Computed values

| Crystal | Symmetry | System | Functional | Remark | Result | expt. |
|---|---|---|---|---|---|---|
| 1T-PtS2 | P-3m1 | - | HSE06, corrected for spin-orbit coupling | it relaxed far from the starting structure | calculated minimum direct band gap 2.50 eV | - |
| Na₂Se₄TaV | P6̄m2 | - | HSE | - | calculated minimum direct band gap 0.13 eV | - |
| AlAsTe3 | R3m | - | HSEsol | - | calculated minimum direct band gap 1.22 eV; calculated energy gap including spin-orbit interaction 0.21 eV; ρ 5.96 g/cm3; energy above the lowest-energy combination of other phases 40 meV/atom | - |
| Na3Ba2NpS6 | C2/m | - | HSE | - | calculated minimum direct band gap 1.90 eV | - |
| chalcopyrite AlAs₂In | I4̄2d | - | GW (G0W0 from r2SCAN) | - | calculated minimum direct band gap 1.82 eV; Z(VBM) 0.77; CBM quasiparticle weight Z 0.79; calculated energy gap including spin-orbit interaction 1.73 eV; calculated spin-orbit-corrected direct band-gap energy 1.73 eV | - |
| BaNiP₂Ti | I4̄m2 | - | HSE | - | calculated minimum direct band gap 0.38 eV; calculated energy gap including spin-orbit interaction 0.30 eV; calculated spin-orbit-corrected direct band-gap energy 0.35 eV | - |
| Cu₂N₄Sr₅ | P4/ncc | - | HSE | - | calculated minimum direct band gap 0.77 eV; calculated energy gap including spin-orbit interaction 0.75 eV; calculated spin-orbit-corrected direct band-gap energy 0.75 eV | - |
| C₃₀H₂₆N₄S₄ | P1̄ | - | HSE | - | calculated minimum direct band gap 4.03 eV; calculated energy gap including spin-orbit interaction 3.92 eV | - |
| BaGeTe3 | C2/m | - | HSE | - | calculated minimum direct band gap 1.01 eV; calculated energy gap including spin-orbit interaction 0.83 eV; calculated spin-orbit-corrected direct band-gap energy 0.84 eV | - |
| marcasite-type P₂Ru | Pnnm | on the r2SCAN structure | G0W0 from HSE06 | - | calculated minimum direct band gap 1.60 eV | - |
| HfIn₃Sc₃Se₈ | R3̄m | - | HSE | - | calculated minimum direct band gap 0.43 eV; calculated energy gap including spin-orbit interaction 0.39 eV; calculated spin-orbit-corrected direct band-gap energy 0.40 eV | - |
| Sr2ZnTiS5 | Cmc21 | - | HSE | - | calculated minimum direct band gap 1.28 eV; calculated energy gap including spin-orbit interaction 1.27 eV | - |
| AlO₄Os | I4₁md | - | HSE | - | calculated minimum direct band gap 1.37 eV | - |
| K₆O₉S₂ | Fm3̄m | - | HSE | - | calculated minimum direct band gap 3.78 eV; calculated energy gap including spin-orbit interaction 3.75 eV | - |
| La6CrSn2S14 | P1 | - | HSE | - | calculated minimum direct band gap 2.12 eV; calculated energy gap including spin-orbit interaction 2.09 eV | - |
| TiGeO4 | Cmmm | - | HSE | - | calculated minimum direct band gap 2.90 eV | - |
| AcAlO₅Sr₂ | I4/mcm | - | r²SCAN | - | calculated minimum direct band gap 4.78 eV; calculated energy gap including spin-orbit interaction 4.80 eV | - |
| MgMo₂N₄Zn | R3m | - | HSE | - | calculated minimum direct band gap 1.32 eV | - |
| Al₂InP₃ | Cc | - | HSE | - | calculated minimum direct band gap 2.51 eV; calculated energy gap including spin-orbit interaction 2.30 eV | - |
| AgGa₅S₈ | P4̄2m | - | GW (G0W0 from r2SCAN) | - | calculated minimum direct band gap 2.95 eV; Z(VBM) 0.77; CBM quasiparticle weight Z 0.80; calculated energy gap including spin-orbit interaction 2.70 eV; calculated spin-orbit-corrected direct band-gap energy 2.94 eV | - |
| CaN₂Zn₂ | P3̄m1 | on the r2SCAN structure | r2SCANh | - | calculated minimum direct band gap 1.79 eV | band gap 1.8 eV (trigonal P-3m1, powder, 300 K, diffuse reflectance) |
| C₂₀H₂₈N₆O₆S₂ | P1̄ | - | HSE | - | calculated minimum direct band gap 3.81 eV; calculated energy gap including spin-orbit interaction 3.81 eV | - |
| NiO₄PtZn | Imma | - | HSE | - | calculated minimum direct band gap 2.22 eV; calculated energy gap including spin-orbit interaction 2.30 eV | - |
| CrF₅Rb₂ | Pnma | - | HSE | - | calculated minimum direct band gap 5.81 eV | - |